Computed values

YZr in Pbcm, (100) surface; PBEsol; γ_surf: 0.83 J m-2
triclinic C₂₈H₂₈Cl₂Sn₂ in P-1; r²SCAN+rVV10 shifted to the HSE06 gap; refractive index at 589 nm at 36° to the c axis: 1.76; n (λ = 589 nm, E at 33° to b): 1.81; 589 nm refractive index along an indicatrix axis inclined at 48° to a: 1.92
ScPdZn4 in F-43m, neutral Sc-on-Zn antisite, 24-atom cell, from the pure elements; r²SCAN; E_f: 1.12 eV
L12 VPd₃; r²SCAN; K0: 183 GPa; vs experiment: VPd3 (I4/mmm): bulk modulus = 180.3 GPa (ultrasonic sound velocities at 10 MHz)
LaYRh4Sn2 in P-6m2; r²SCAN; 5d-projected local density of states at the Fermi level per eV per lanthanum atom: 0.55; 4f-projected local density of states at the Fermi level per eV per lanthanum atom: 0.053; 4d-projected local density of states at the Fermi level per eV per yttrium atom: 0.53; 4d-projected local density of states at the Fermi level per eV per rhodium atom: 0.39; 5s-projected local density of states at the Fermi level per eV per tin atom: 0.030; 5p-projected local density of states at the Fermi level per eV per tin atom: 0.42
LaNbO4 in Cmc21; r²SCAN; enthalpy of formation: -3.46 eV atom⁻¹
monoclinic Cm(CO₃)₂ in Cc; r²SCAN; E_above_hull: 2 meV atom⁻¹; cohesive energy (E_coh): 5.96 eV atom⁻¹; calculated density: 5.77 g/cc; net magnetisation: 6 μB per formula unit; SOC-corrected formation energy: -1.951 eV atom⁻¹
Li3VTe4 in P-43m; LAK; enthalpy of formation: -0.69 eV atom⁻¹
amorphous La2Si2O7, C on Si's site; HSE06 (remark: this method failed its lab check; a learned potential made the glass; the carrier often lies away from the defect); std. dev. of the +1/0 charge transition level (above VBM, over sites): 0.37 eV
monoclinic La₄Fe₅Ru in C2/m, double counting: fixed, bands: r2scan, kelvin: 600; r²SCAN+DMFT at 600 K with a fixed double counting; proportion of states on the magnetic ions at the poorer edge of the DMFT band gap, defined as 0 if the gap is absent or set by a broad band: 0.00 %
2H-WTe2 in P63/mmc, +0.8% uniaxial strain along [0001]; r²SCAN+rVV10; length of lattice vector a: 3.537 Å; lattice constant c: 14.33 Å; calculated density: 9.392 g/cc; mean nearest-neighbor separation: 2.723 Å; shortest center-to-vertex distance in the Te coordination polyhedron: 2.723 Å; distance from Te to its farthest first-shell neighbor: 2.723 Å; vs experiment: unstrained WTe2 (orthorhombic, Pmn21): density = 9.51 g/cm³
rhombohedral iridium(III) selenide in R-3c, hole carriers; r²SCAN+SOC (remark: The undoped crystal's own electrons and holes change the coefficient by 10 μV/K or more up to 10¹⁸ per cm³ at 600 K and up to 10¹⁹ at 900 K, and the second set's often at heavier doping and lower temperature too. Those values hang on the gap, and on giving electrons and holes the same relaxation time. r2SCAN usually makes a gap too narrow. HSE06 gives these bands a gap of 1.07 eV); Seebeck coefficient S at T = 300 K and doping concentration 1e+18 cm⁻³: 390 μV/K; Seebeck coefficient S at T = 300 K and doping concentration 1e+19 cm⁻³: 210 μV/K; Seebeck coefficient S at T = 300 K and doping concentration 1e+20 cm⁻³: 128 μV/K; Seebeck coefficient S at T = 300 K and doping concentration 1e+21 cm⁻³: 83 μV/K
zinc-blende gallium phosphide, diffusion of interstitial Mg, q = +2; RPA+ on HSE06's orbitals; energy barrier for migration in three dimensions: 1.05 eV
orthorhombic Nd₃BiO₄Cl₄ in Pmm2; r²SCAN shifted to the HSE06 gap; long-wavelength index of refraction: 2.06; electronic dielectric constant: 4.25; refractive index at a wavelength of 589 nm: 2.11; long-wavelength birefringence: 0.056; refractive-index anisotropy at 589 nm: 0.058; Abbe number: 34
tetragonal NbV₂Ir₃ in P4/mmm; r²SCAN; interband imaginary permittivity ε″ at 3 eV: 28; interband imaginary permittivity ε″ at 5 eV: 12
rhombohedral RbLaSe₂ in R-3m; r²SCAN+rVV10 and r²SCAN; αe: 2.37; electron polaron binding energy Ep: 57 meV; m*_pol (electron): 1.1 m_0; valence-band Fröhlich constant: 2.86; binding energy E_pol of a hole polaron: 69 meV; polaron mass for holes: 1.8 m_0